First-principles data

Crystal  Symmetry  Case  Theory  Remark  Result  observed
LiN3·H2O  P63/mcm  -  r²SCAN with spin–orbit coupling  -  SOC-corrected r2SCAN band gap 4.14 eV  -
Ti2NiPd  Cmmm  -  r²SCAN  -  a 3.960 Å; unit-cell parameter b 3.962 Å; lattice parameter c 7.272 Å; volumetric mass density 7.593 g/cc; mean distance to the closest neighbouring atom 2.645 Å; mean nearest-neighbour (NN) distance of nickel for a coordination number of 12 2.668 Å  -
strontium nickel tungstate (Sr2NiWO6)  C2/m  -  HSE06  -  calculated E_gap 4.43 eV  Sr2NiWO6 (I4/m): band gap = 3.3 eV (powder, UV-vis diffuse reflectance)
Ir2HfSi  Pnma  -  r²SCAN  the crystal is unstable  reaction exothermicity with solid nickel 0.56 eV per Ni atom  -
CsAu2As  Cmcm  -  LDA  -  formation energy -0.27 eV/atom  -
La6Pt3Ge  P2_1/m  -  r²SCAN  -  Bader partial charge averaged over La sites 1.32 e; Bader partial charge averaged over Pt sites -2.01 e; Bader partial charge averaged over Ge sites -1.88 e  -
Cs2RbGaF6  Fm-3m  -  HSE06  -  calculated lowest direct bandgap 8.50 eV; calculated band gap including spin-orbit coupling 8.50 eV  -
ScNi2  Fd-3m  +2% uniaxial strain along [001], other dimensions held  HSE06  -  D(E) averaged from about 0.2 eV below to about 0.2 eV above E_F 0.463 states/eV per atom  -
TiIrCoCu  F-43m  on the lattice of TiIrCoAl  MACE-MPA-0 (machine-learned potential)  -  G_VRH 39.25 GPa; isotropic Young's modulus in the Voigt–Reuss–Hill (VRH) scheme 109.2 GPa; C11 179.3 GPa; C12 159.4 GPa; C44 88.69 GPa; Poisson's ratio from the Hill-averaged bulk and shear moduli 0.390  -
Ga2AlN3  Imm2  nitrogen vacancy (V_{N}), site 4d at 0 0.16 0.76  r²SCAN with HSE06 band edges  -  (−/0) thermodynamic transition level above the valence band edge 3.54 eV; (−/0) thermodynamic transition level below the conduction band edge 0.22 eV  -
β-AlGaO3/β-Ga2O3 on β-AlGaO3(−201)  -  -  a dielectric-dependent hybrid with spin–orbit coupling  -  conduction band offset (β-Ga2O3 relative to β-AlGaO3) -0.870 eV; calculated bandgap of β-AlGaO3 6.335 eV; calculated bandgap of β-Ga2O3 5.244 eV  -
zinc-blende cadmium(II) telluride  F-43m  complex of the cadmium vacancy and a silver dopant on a cadmium site (V_{Cd}–Ag_{Cd})  HSE06  Ag_Cd–v_Cd can rearrange into a lower defect  total magnetic moment in charge state 0 1 μB; total magnetic moment in charge state -1 0 μB; total magnetic moment in charge state -2 1 μB  -